Calculated properties

La2Pt3InGa4 (space group P-4m2); r2SCAN meta-GGA; modulus of elasticity in shear 32.5 GPa; Young's modulus 89.1 GPa; negative ratio of transverse to axial strain 0.37; density 10.3 g/cm³; hydrostatic bulk modulus 113 GPa; universal anisotropy index (5G_V/G_R + K_V/K_R − 6) 0.88
intermetallic RhIr7 (space group Fm-3m); r2SCAN meta-GGA; density 21.25 g/cm³; ΔE vs. competing phases 3 meV atom⁻¹; atomization energy per atom 6.92 eV per atom; density of states at the Fermi energy 0.92 per eV per atom
stannite Cu2MgSnSe4; HSE06 hybrid DFT; atomic volume 24 A^3/atom
silver manganese chloride Ag4MnCl7 (space group P1); r2SCAN+U; electric field gradient V_zz at Mn 1.09 ×10²¹ V/m²; electric field gradient asymmetry η at the manganese nucleus 0.75; magnitude of the Mn quadrupole coupling constant 8.67 MHz; highest NQR transition frequency for Mn 2.39 MHz
Hf4CuSi4 (space group C2/m); r2SCAN meta-GGA; atomic volume 16 A^3/atom [observed: volume = 16.43 Å³/atom (296 K, diffraction)]
intermetallic Y3Au4Ga7 (space group C2/m); r2SCAN meta-GGA; interband ε_2 at 0.5 eV 75; interband ε_2 at 0.75 eV 60; interband ε_2 at 1 eV 51; interband ε_2 at 1.25 eV 47; interband ε_2 at 1.5 eV 35; interband ε_2 at 2 eV 22
stannite Cu2HgGeS4 (space group I-42m), +1% biaxial strain in the (110) plane; r2SCAN+SOC; atomic volume 20 A^3/atom [observed: unstrained Cu2HgGeS4 (I-42m): volume = 19.84 Å³/atom (diffraction)]
Sr2Cu2FeAlO7 (space group Ima2); HSE06 hybrid DFT; calculated E_g 3.5 eV
gold phosphide AuP (space group Imma), electron transport; HSE06+SOC; Seebeck coefficient (1e+18 cm⁻³ doping, 600 K) -464 μV/K; Seebeck coefficient (1e+19 cm⁻³ doping, 600 K) -271 μV/K; Seebeck coefficient (1e+20 cm⁻³ doping, 600 K) -115 μV/K
intermetallic Sc2Pt4GaAl(10-11) surface (space group P-3m1), top layer half a plane of Al, then Sc; r2SCAN meta-GGA; WF 3.6 eV
PrCu2Si2 (space group I4/mmm); r2SCAN meta-GGA; width of the photon-energy interval showing hyperbolic behaviour 0.00 eV; C* (CIE L*C*h) 4; color coordinate L* 75; redness (a*) 4; CIE 1976 colour parameter b* 1; lowest plasma energy ħω_p over all polarisations 5.22 eV
InAl3P2As2 (space group R3m), at 6 GPa; SOGGA; calculated E_g 1.0 eV
W3Te4 (space group P63/m); PET-OMat-S (machine-learned potential); lowest optical phonon frequency at Γ (imaginary shown as negative) 49.63 cm^-1
CrHfF6 (space group I4/mmm); r2SCAN+U shifted to the HSE06 gap; static index of refraction (electronic only) 1.42; high-frequency dielectric constant ε_∞ 2.01; index of refraction at 589 nm 1.43; birefringence Δn at long wavelengths 0.007; birefringence Δn at 589 nm 0.007; reciprocal dispersive power 68
strontium vanadium oxide Sr3V5O12 (space group Ia-3d); r2SCAN+U with the gap of HSE06, with independent particles; imaginary refractive index k of the film at 365 nm 0.69; film n at 365 nm 1.98
YScGe2O7 (space group C2); MS1 (remark: doubtful: it includes the strain energy of another functional's geometry); E_form -2.7 eV per atom